With MS1, we obtain for TaNbW$_2$Co$_8$ (P3m1) (under uniaxial strain of -3% in the [1$\bar{1}$00] direction) a computed bandgap of 0.0 eV.
Calculations on CsCdP (P4/nmm) with r2SCAN yield a lowest optical phonon frequency at Γ (imaginary shown as negative) of 57.86 cm-1, a Tr(κ$_L$)/3 at 300 K of 2.139 W/m-K, a κ$_{lat}$ ⊥ c at 300 K of 2.752 W/m-K, a c-axis κ$_{lat}$ at 300 K of 0.915 W/m-K and a κ$_l$,avg (300 K, no isotope scattering) of 2.160 W/m-K.
Calculations on Ge$_2$MoF$_8$ (P$\bar{1}$) with r²SCAN+U+rVV10 shifted to the HSE06 gap yield a n(589 nm) at 35° from the a axis of 1.73, a principal refractive index at 589 nm (35° from b) of 1.79 and a principal index of refraction at λ = 589 nm with vibration direction 14° from c of 1.85.
Calculations on ZnWN$_2$ (P3m1) with r2SCAN yield a density ρ of 11.27 g/cm3 and a cohesive energy of 5.17 eV atom⁻¹.
Calculations on Tl$_2$SrV$_3$F$_{12}$ (C2/m) with HSE06 yield a computed bandgap E$_g$ for a single spin orientation of 3.66 eV.
Calculations on Cr$_3$Fe$_3$SiAs$_2$ (P$\bar{6}$2m) with r2SCAN yield a computed bandgap of 0.0 eV.
With HSE06, we obtain for C substituting for O (CO) in Sc$_6$TeO$_{12}$ (R$\bar{3}$) (Wyckoff position 18f (0.03, 0.19, 0.88)) a charge-state transition level (+3/+4) referenced to the VBM of 2.16 eV, a charge-state transition level (+3/+4) under the CBM of 3.24 eV, a charge-state transition level (+2/+3) referenced to the VBM of 2.31 eV, a charge-state transition level (+2/+3) under the CBM of 3.10 eV, a charge-state transition level (+1/+2) referenced to the VBM of 2.73 eV and a charge-state transition level (+1/+2) under the CBM of 2.67 eV.
With PBEsol, we obtain for In$_2$Al$_5$P$_5$Sb$_2$ (R3m) a cell volume per atom of 24 Å3/atom.
Calculations on ordered Hf$_{1.5}$Zr$_{0.5}$N (P$\bar{3}$m1) with r2SCAN yield a CIE 1976 lightness of 73, an a* (CIELAB colour) of -2, a b* of 3 and a C* value in CIELAB color space of 4.
With r²SCAN+U shifted to the HSE06 gap, we obtain for Ba4CeMn3O12 (R-3m, rhombohedral) an energy at which direct absorption first reaches 1 per micrometre of 3.97 eV, a computed energy difference ΔE (absorption onset minus band gap) of 0.18 eV, an energy at which direct absorption first reaches 10 per micrometre of 4.13 eV, an α at 589 nm (direct transitions only) of 0.00 per μm and a η$_{max}$ of an ideal 0.5 μm thick solar cell (direct transitions only) of 0.0 %.
With r2SCAN, we obtain for VCr4Al (P4/mmm) a Drude plasma energy ħΩ_p of 3.52 eV, a v$_F$,rms of 3.63 ×10⁵ m/s, a bulk resistivity × electron mean free path of 16.1 ×10⁻¹⁶ Ω m², a smallest principal plasma frequency of 2.63 eV, a ħω_p (max) of 3.89 eV and a ρλ along the most favorable axis of 12.7 ×10⁻¹⁶ Ω m².
With r²SCAN+rVV10, we obtain for ZnAl$_2$Cl$_8$ (C2/m) a cell volume per atom of 25 Å3/atom.
With r2SCAN, we obtain for Ta$_4$ZnSiC$_2$ (P$\bar{6}$m2) a D(E$_F$) of 0.34 per eV per atom.
Calculations on GeBi$_2$Te$_4$ (R$\bar{3}$m) (under uniaxial strain of -0.5% in the [0001] direction) with rVV10 yield an E$_{strained}$ − E$_{unstrained}$ of 0.088 meV per atom and a uniaxial stress σ (positive in tension) of -0.175 GPa.
When Ni(OH)2 (theophrastite, P-3m1) is measured, the refractive index is 1.759 (at 589 nm, in the basal plane, approximate). With r²SCAN+U shifted to the HSE06 gap, we obtain for Ni(OH)$_2$ (nickel hydroxide) (Cm) a n(589 nm) at 5° from the a axis of 1.79, a principal refractive index at 589 nm (axis nearly normal to the ab plane) of 1.80 and a b-axis refractive index at 589 nm of 1.81.
With WC, we obtain for InSn$_2$(001) surface (I4/mmm) (t$_{film}$ = 7.4 Å) a surface energy of 0.5 J/m2.
Calculations on Sc$_2$RuZn (P4/mmm) with r2SCAN yield a free-carrier plasma energy without interband screening of 5.30 eV, a lowest of the three principal unscreened plasma energies of 4.98 eV, a lowest plasmon energy ħω_pl of 13.18 eV, a solar absorptance α$_s$ (opaque) of 45 %, a luminous transmittance T$_{lum}$ for a 10 nm thin film of 27 % and a bandwidth of hyperbolic dispersion of 0.00 eV.
With vdW-DF-cx, we obtain for IrCo$_2$Ni (P4/mmm) (remark: doubtful: it includes the strain energy of another functional's geometry) a heat of formation of 0.0 eV atom⁻¹.
Calculations on SrTiSi2O7 (Cmcm) with r2SCAN yield a √⟨u_a²⟩ of Sr at 298 K of 0.084 Å, an rms displacement of Sr along the b axis at 298 K of 0.102 Å, an rms displacement of Sr along c at 298 K of 0.081 Å, a √⟨u_a²⟩ of Ti at 298 K of 0.063 Å, an rms displacement of Ti along the b axis at 298 K of 0.080 Å and an rms displacement of Ti along c at 298 K of 0.066 Å.
Calculations on Y$_2$Si$_2$O$_7$(110) [C2/m] deposited on PtF$_4$(100) [Fdd2] with r²SCAN+rVV10 with HSE06 band edges yield a ΔE$_v$ (Y$_2$Si$_2$O$_7$ relative to PtF$_4$) of -0.0452 eV and a ΔE$_c$ (Y$_2$Si$_2$O$_7$ relative to PtF$_4$) of 3.27 eV.
With r2SCAN, we obtain for Lu$_2$MnFeO$_6$ (P2$_1$/c) a heat of formation of -2.9 eV atom⁻¹.
With r²SCAN+rVV10, we obtain for Sr3ScP3 (Pnma) an average electron effective mass of 1.30 m₀.
With r2SCAN, we obtain for amorphous Si0.6Ge0.4O1.45N0.36 on GaN (remark: a learned potential made the glass) a dielectric layer mass density of 2.979 g/cm3 and an insulator ε$_∞$ of 2.641.
Calculations on AgIn(HPO$_4$)$_2$ (P2$_1$/c) with r2SCAN yield an energy above the convex hull of 0.0 meV per atom, a cohesive energy of 4.65 eV atom⁻¹ and a density ρ of 4.29 g/cm3.
With r2SCAN, we obtain for Ga$_3$AlP$_2$Sb$_2$ (Cmm2) (under uniaxial strain of +4.5% in the [001] direction) a lowest optical phonon frequency at Γ (imaginary shown as negative) of 72.56 cm-1.
Calculations on positive charge carriers (holes) in CaGa$_2$As$_2$ (P6$_3$/mmc) with HSE06 + spin-orbit coupling yield a peak thermoelectric power factor per relaxation time at 600 K of 6.1 ×10¹⁰ W/(m K² s) and a peak thermoelectric power factor per relaxation time at 900 K of 11 ×10¹⁰ W/(m K² s).
Calculations on AuCrGeSe$_3$ (Cmcm) with r²SCAN and PBEsol+U yield an ω$_{LO}$,max of 275 cm-1.
Calculations on Nb$_2$S$_3$O (Pm) with rVV10 (remark: doubtful: the cell and its end members may not have kept one structure) yield an enthalpy of mixing ΔH$_{mix}$ from the R3m end members NbO$_2$ and NbS$_2$ of 7.533 meV per atom.
With HSE06, we obtain for a Tm interstitial (Tm$_\text{i}$) in Tm$_6$UO$_{12}$ (R$\bar{3}$) (remark: 4f levels left out) a charge-state transition level (+2/+3) referenced to the VBM of 1.97 eV and a charge-state transition level (+2/+3) under the CBM of 1.75 eV.
When AgAlTe2 (I-42d) is measured, the band gap is 2.3 eV. Calculations on chalcopyrite silver aluminum telluride with HSE06 yield a computed direct band gap of 2.12 eV.
With r²SCAN+rVV10, we obtain for the BaMoO$_3$(111) [Pm$\bar{3}$m]/CaCd$_2$P$_2$(0001) [P$\bar{3}$m1] interface a minimum interfacial distance of 2.44 Å and an interfacial dipole shift of 0.775 eV.
With r2SCAN, we obtain for MnRu$_2$Ir$_5$ (I4/mmm) a stiffness matrix element C$_{11}$ of 527 GPa, a stiffness matrix element C$_{12}$ of 233 GPa, a stiffness matrix element C$_{13}$ of 205 GPa, a stiffness matrix element C$_{33}$ of 522 GPa, a stiffness matrix element C$_{44}$ of 230 GPa and a stiffness matrix element C$_{66}$ of 265 GPa.